{"compound": "YVGe3", "space_group": "P63/mmc", "method": "r2SCAN", "zz component of the Ge electric-field-gradient tensor in its principal axis system [×10²¹ V/m²]": 2.79, "germanium electric field gradient (EFG) asymmetry parameter": 0.10, "absolute value of eQV_zz/h at the germanium nucleus [MHz]": 13.2, "position of the highest-frequency peak in the germanium NQR spectrum [MHz]": 2.20}
{"compound": "amorphous Hf70Nb30 oxide", "method": "r²SCAN+rVV10", "remark": "a learned potential made the glass", "mass per unit volume [g/cm3]": 7.812, "Young's modulus (Y) [GPa]": 132.029, "mean coordination of the cations": 6.396, "mean bond distance [Å]": 2.076, "energy of formation [eV atom⁻¹]": -3.436}
{"compound": "V6Zr2SiGe3", "space_group": "C2, #5", "method": "r2SCAN", "density of states within about 0.4 eV of the Fermi energy [states/eV per atom]": 0.710, "spin polarization around the Fermi energy [%]": 17.91, "largest local spin magnetic moment μ_spin [μB]": 1.225}
{"compound": "Ti4InN3(0001)", "space_group": "P63/mmc, #194", "system": "outermost layer half a plane of In, subsurface Ti", "method": "r2SCAN", "surface energy γ [J m-2]": 1.78}
{"compound": "HgCd3Te4", "space_group": "P-43m", "method": "r²SCAN+rVV10", "single-axis rms displacement u_rms (Hg, 0 K) [Å]": 0.048, "single-axis rms displacement u_rms (Cd, 0 K) [Å]": 0.049, "single-axis rms displacement u_rms (Te, 0 K) [Å]": 0.043}
{"compound": "SnHgNa2Cl6", "space_group": "R3, #146", "method": "HSE06", "calculated band gap [eV]": 2.58}
{"compound": "KAs4O6I", "space_group": "P6/mmm", "system": "electrons", "method": "r²SCAN with spin–orbit coupling", "600 K Seebeck coefficient when doped to 1e+18 carriers per cubic centimeter [μV/K]": -622, "600 K Seebeck coefficient when doped to 1e+19 carriers per cubic centimeter [μV/K]": -425, "600 K Seebeck coefficient when doped to 1e+20 carriers per cubic centimeter [μV/K]": -238, "600 K Seebeck coefficient when doped to 1e+21 carriers per cubic centimeter [μV/K]": -89}
{"compound": "Al2FeMn", "space_group": "Pmmm, #47", "method": "r2SCAN", "magnetic moment [μB/atom]": 0.00, "experiment": "Al2FeMn (alloy, Pm-3m): saturation moment per atom 0.44 μB (2 K, SQUID)"}
{"compound": "hexagonal TaSi2", "method": "r2SCAN", "elastic shear modulus [GPa]": 156, "Young's modulus (Y) [GPa]": 371, "Poisson's ratio ν": 0.19, "crystal density [g/cm3]": 9.11, "bulk modulus [GPa]": 195, "universal anisotropy": 0.05, "experiment": "shear modulus 151 GPa (295 K, resonant ultrasound spectroscopy), Young's modulus 359 GPa (295 K, resonant ultrasound spectroscopy), Poisson's ratio 0.19 (295 K, resonant ultrasound spectroscopy), density 9.14 g/cm³ (given as specific gravity), bulk modulus 192.5 GPa (295 K, resonant ultrasound spectroscopy)"}
{"compound": "MoN", "space_group": "P63/mmc, #194", "method": "AM05", "density of states within about 0.4 eV of the Fermi energy [states/eV per atom]": 0.423}
{"compound": "C6H15N3O7", "space_group": "P21, #4", "system": "P = 1 GPa", "method": "rVV10", "volume [A^3/atom]": 8.1, "experiment": "C6H15N3O7 (P21) at ambient pressure: volume 8.63 Å³/atom (98 K, diffraction)"}
{"compound": "CaInVF6", "space_group": "P312", "method": "r²SCAN+U", "max. phonon frequency [cm^-1]": 553, "highest LO phonon frequency at Γ [cm^-1]": 553, "average phonon frequency [cm^-1]": 235, "Debye temperature θ_D from the average phonon frequency [K]": 451, "maximum phonon gap width Δω_max [cm^-1]": 53, "zero-point energy [meV/atom]": 43.7}
{"compound": "NbSi2/CdS(10-10) Schottky junction", "method": "r²SCAN with HSE06 band edges", "remark": "this method failed a lab check: a barrier's change between two contacts on one III–V crystal; this method failed a lab check: a barrier's change between two nitrides or other such compounds on Si or Ge", "E_c − E_F at the interface [eV]": 0.07, "E_F − E_v at the interface [eV]": 2.09}
{"compound": "cubic ZnSe2(100) on a cubic GaN(100) substrate", "method": "r²SCAN+rVV10", "W_sep [J m-2]": 2.77, "shortest interfacial contact distance [Å]": 2.05, "interface dipole Δ [eV]": -1.39}
{"compound": "MnZnGeO4", "space_group": "Pnma, #62", "system": "T = 300 K", "method": "r²SCAN+U", "cubic anharmonic force as a percentage of the harmonic force at classical thermal displacements": 16, "% of heat-carrying phonon scattering from 4ph processes": 12, "100 × κ_C/(κ_P + κ_C)": 16}
{"compound": "P4SeS", "space_group": "P-1, #2", "method": "vdW-DF3-opt2", "E_mix (ref. P2Se and P2S, both P21/m) [meV/atom]": -1.531}
{"compound": "PaCeLi2Te4", "space_group": "P2/m, #10", "method": "r²SCAN+rVV10", "volume [A^3/atom]": 29.9}
{"compound": "Na3BO3", "space_group": "P21/c, #14", "system": "CB electrons", "method": "r²SCAN with spin–orbit coupling", "600 K Seebeck coefficient when doped to 1e+18 carriers per cubic centimeter [μV/K]": -498, "600 K Seebeck coefficient when doped to 1e+19 carriers per cubic centimeter [μV/K]": -302, "600 K Seebeck coefficient when doped to 1e+20 carriers per cubic centimeter [μV/K]": -127}
{"compound": "Cs4NaCe3Se8", "space_group": "R-3m", "method": "r²SCAN+rVV10", "volume [A^3/atom]": 33.6}
{"compound": "AlPt5Ge", "space_group": "P4/mmm, #123", "method": "r2SCAN", "E_f [eV atom⁻¹]": -0.60}
{"compound": "Zn9Ag2Mg", "space_group": "R-3m, #166", "method": "r2SCAN", "g(E_F) [per eV per atom]": 0.18}
{"compound": "MnCr2Se3S", "space_group": "Cm", "system": "at 600 K", "method": "r2SCAN", "phonon frequency below which 50% of the heat is carried for a grain size of 100 nm [cm^-1]": 69, "phonon frequency below which 90% of the heat is carried for a grain size of 100 nm [cm^-1]": 138}
{"compound": "wurtzite BN", "system": "N-site vacancy (VN)", "method": "HSE06", "remark": "further charges may be stable", "(2+/3+) level relative to the valence band maximum [eV]": 0.38, "(2+/3+) level's depth below the conduction band minimum [eV]": 6.16, "(+/2+) level relative to the valence band maximum [eV]": 0.48, "(+/2+) level's depth below the conduction band minimum [eV]": 6.06, "(3−/+) level relative to the valence band maximum [eV]": 4.28, "(3−/+) level's depth below the conduction band minimum [eV]": 2.26}
{"compound": "Zn3MgS2Te2", "space_group": "R3m, #160", "method": "PET-OMAD-S (machine-learned potential)", "E_f [eV atom⁻¹]": -0.62}
{"compound": "SrCeI4", "space_group": "C2/c", "method": "r2SCAN", "minimum cerium–iodine bond distance d_min [Å]": 3.34, "minimum strontium–iodine bond distance d_min [Å]": 3.36}
{"compound": "RhAuSe4", "space_group": "C2/m, #12", "method": "r2SCAN", "imaginary part of the dielectric constant due to interband transitions at 3 eV": 15, "imaginary part of the dielectric constant due to interband transitions at 5 eV": 7.2}
{"compound": "ScSrP(100)", "space_group": "P4/nmm, #129", "system": "22.9-Å-thick slab", "method": "MS1", "remark": "doubtful: it includes the strain energy of another functional's geometry", "surface energy γ [J m-2]": 0.77}
{"compound": "Ca4RuN4", "space_group": "P-1", "method": "r2SCAN", "E_f [eV atom⁻¹]": -0.78}
{"compound": "wurtzite ZnSe", "space_group": "P63mc", "system": "neutral Zn vacancy, Zn-rich", "method": "r2SCAN", "ΔE_f [eV]": 3.67}
{"compound": "ZnP2(100)", "space_group": "Pna21, #33", "system": "13.8-Å-thick slab", "method": "PBEsol", "surface energy γ [J m-2]": 0.62}
{"compound": "Mg3GePo4", "space_group": "Pm-3m, #221", "method": "r2SCAN", "elastic shear modulus [GPa]": 29, "Young's modulus (Y) [GPa]": 73}
{"compound": "Ga3Fe2Y", "space_group": "Cmcm, #63", "method": "r2SCAN", "ρλ figure of merit along the worst transport axis [×10⁻¹⁶ Ω m²]": 36.5}